compound	symmetry	system	measured	functional	remark	result
Ag₅In₂Sn₂	P1̄, no. 2	(001) surface, 11.2 Å slab	-	GGA-PBEsol	-	mean distance to the closest neighbouring atom 2.828 Å; film thickness (nucleus to nucleus) 9.117 Å; minimum atomic pair distance r_min 2.797 Å
La₃IrIn₃Si₂	P6̄2m, no. 189	-	-	r²SCAN	-	occupation n_5s per In atom 1.1; occupied In 5s band centre relative to E_F -6.11 eV; occupation n_5p per In atom 2.0; occupied In 5p band centre relative to E_F -3.14 eV; occupation n_3p per Si atom 2.9; occupied Si 3p band centre relative to E_F -2.36 eV
Hf₆CoPt₂	Amm2, no. 38	-	-	r²SCAN	-	unscreened Drude plasma frequency ħω_p 2.54 eV; unscreened plasma energy (minimum over polarisation directions) 1.55 eV; lowest-energy plasmon 15.30 eV; plasmonic quality factor −ε_1/ε_2 at 633 nm 0.08; solar energy absorption of an opaque layer 41 %; visible light transmittance of a 10 nm film 25 %
fluorite-type AuIn₂	-	-	volume 22.91 Å³/atom (diffraction)	OFR2	-	atomic volume 23.2 Å³ per atom
LuTaS4	P2/c	-	-	HSE	-	formation enthalpy -1.46 eV/atom
SrFeIrO₅	P1̄, no. 2	-	-	r2SCAN+U	may be too low, without LO-TO splitting	max. phonon frequency 755 cm-1
Zr₂Ti₂C₃	C2/m, no. 12	-	-	r²SCAN	-	median phonon energy weighted by contribution to the resistivity at 77 K 24 meV
K₃RbIn₂Sb₂	Pm, no. 6	-	-	MACE-MPA-0 (machine-learned potential)	-	formation enthalpy -0.32 eV/atom
TiIrZn	P3̄m1, no. 164	-	-	r2SCAN+DMFT at 600 K with a fixed double counting	-	DMFT magnetic-ion character of the band-edge states (lesser of the two edge values, 0 if there is no gap or a broad band defines it) 0.00 %
wurtsalt ZnZrN₂	P3m1, no. 156	Ge substitutional on N (GeN) (6-fold site), sublattice concentration 1/18	-	HSE	-	unit-cell edge length a 3.320 Å; unit-cell parameter c 5.294 Å; mean distance between the dopant and its 6 nearest neighbours 2.536 Å; relative change in volume per atom 3.163 %
Hf₂Nb₂Mn₆GaAl	P3̄m1, no. 164	-	-	r²SCAN	-	net spin moment 0.00 μB per atom
Ti₆TeS	C2/m, no. 12	superlattice period 2 + 2	-	r²SCAN	-	density of states N(E) averaged over approximately E_F ± 0.4 eV 0.819 states/eV per atom
YMgRu	P6̄2m, no. 189	-	-	r²SCAN	-	resistivity–mean free path product along the worst axis 22.2 ×10⁻¹⁶ Ω m²
La₄IrSi	P2₁/m, no. 11	-	-	r²SCAN	-	plasma energy 2.05 eV; root mean square (RMS) electron velocity on the Fermi surface 2.29 ×10⁵ m/s; ρ·λ 29.0 ×10⁻¹⁶ Ω m²; smallest principal plasma frequency 1.86 eV; highest plasma frequency ω_p in any direction 2.14 eV; best-axis ρλ 27.1 ×10⁻¹⁶ Ω m²
LiNbPtHg	F4̄3m, no. 216	-	-	GGA-PBEsol	without LO-TO splitting	highest-frequency Γ mode without LO–TO splitting 384 cm-1
AuSbO3	C2/m	Te on Sb's site, in equilibrium with the phases into which the crystal would decompose	-	r2SCAN with HSE06 band edges	further charges may be stable; The perfect crystal gains by a distortion that a defect or a carrier set off in another calculation, so it is probably unstable at 0 K, and these numbers are for the undistorted form	defect formation energy at mid-gap 1.47 eV